Simulation summary

When Pb4VSb3O13 (Cm) is calculated with r²SCAN+U, the net moment is 0.0 μB/atom. When SrNiBi₂ (P4/nmm) is calculated with r²SCAN+rVV10, the permittivity at 633 nm (ε1) is -5.9 and the permittivity at 633 nm (ε2) is 7.5. When SrAg3Au9 (C2/m) is calculated with r²SCAN, the calculated band gap is 0.0 eV. We ran r²SCAN on ScZr₃N (Pm3̄m) and found that its volume is 19 Å³/atom. When KPbTlBr₆ (P312) is calculated with DD-r²SCANH, the calculated band gap is 3.2 eV. We ran HSE06 + spin-orbit coupling on CaF2-type UN₂ and found that its undoped Seebeck coefficient (900 K) is 170 μV/K. We ran r²SCAN+U on MgFeV(P2O7)2 (P1) (remark: Some of its fitted couplings may be false, so none of these values can be relied on) and found that its Neel temperature is 8.7 K, its mean field temperature is 14 K, its Curie Weiss temperature is -11 K, its magnon bandwidth is 3.3 meV, its fastest magnon speed is 1.1 km/s and its slowest magnon speed is 0.25 km/s. We ran r²SCAN+rVV10 on Fm3̄m TiN(100) grown on Cmce Ba₅Sb₄(100) and found that its shortest distance across is 3.04 Å and its interface dipole is -1.14 eV. When V₈Ga (I4/mmm) is calculated with r²SCAN, the states at the Fermi level is 0.98 per eV per atom. When Ni₉O₁₀ (P1̄) is calculated with r²SCAN+U, the volume is 9 Å³/atom. When the CoNi₇ (110) surface (Fm3̄m) is calculated with r²SCAN, the surface energy is 2.5 J/m2. We ran r²SCAN+D3(BJ) on CsK₂BiF₆ (R3) and found that its mean electronic relative permittivity is 2.157, its long-wavelength refractive index (mean over directions) is 1.469 and its birefringence (extraordinary less ordinary index) is -0.021. When NbPtAu (Cmcm) is calculated with r²SCAN, the states at Fermi level with spin-orbit coupling is 0.62 per eV per atom. We ran HSE06 on ZnVO₃F (P2₁/m) and found that its calculated band gap is 4.0 eV. We ran MS-PBEl on Sc2Te (P-3m1) and found that its energy of formation is -0.6 eV/atom. When Co₅Pt (Cmmm) is calculated with r²SCAN, the interband ε2 (0.5 eV) is 91, the interband ε2 (0.75 eV) is 74, the interband ε2 (1 eV) is 43, the interband ε2 (1.25 eV) is 32, the interband ε2 (1.5 eV) is 26 and the interband ε2 (2 eV) is 22. When YSc₇O₁₂ (C2/c) is calculated with HSE06, the volume is 12 Å³/atom. We ran r²SCAN on YLuH2O2S2 (Pm) (-1.2% biaxial strain in the (001) plane) and found that its hole mass (harmonic mean over directions) is 0.950 m_e, its median energy of the optical transitions is 7.293 eV, its energy relative to the unstrained cell is 2.254 meV/atom and its mean in-plane stress, positive in tension is -1.741 GPa. We ran r²SCAN+rVV10 with HSE06 band edges on a P6₃/mmc MoTe₂(0001)/Pnma MoO₃(100) stack and found that its valence offset (film less substrate) is 2.81 eV and its conduction offset (film less substrate) is 0.811 eV. We ran r²SCAN on Cd₂Sb₂O₇ (Fd3̄m) and found that its electron density of states mass is 0.23 m_e, its effective density of conduction states at 300 K is 2.7e+18 per cm³, its distance to the next conduction band is 2.83 eV, its hole mass is 4.1 m_e, its hole density of states mass is 18 m_e and its effective density of valence states at 300 K is 2e+21 per cm³. We ran r²SCAN+D3(BJ) on C₈H₆BrN₃O₂ (P1̄) and found that its volume is 11 Å³/atom. When C8H6BrN3O2 (P-1) is measured, the volume is 11.27 Å³/atom (298 K, diffraction). We ran HSE06 on a N_As-Liᵢ pair in zinc-blende GaAs (F4̄3m) and found that its binding energy (positive if they attract) (Fermi level at the valence band's top) is -0.22 eV, its binding energy (positive if they attract) (Fermi level at mid-gap) is -0.22 eV and its binding energy (positive if they attract) (between neutral defects) is -0.22 eV. When Ti8FeCu3 (P4/mmm) is calculated with r²SCAN, the unscreened plasma energy of free electrons is 3.36 eV, the least unscreened plasma energy over polarisations is 2.25 eV, the lowest plasmon is 15.96 eV, the plasmonic quality −ε1/ε2 at 633 nm is 0.01, the sunlight absorbed by an opaque piece is 40 % and the daylight through a 10 nm film is 16 %. When LaPd₈Bi₂ (Immm) is calculated with r²SCAN, the interband ε2 (3 eV) is 13 and the interband ε2 (5 eV) is 7.2.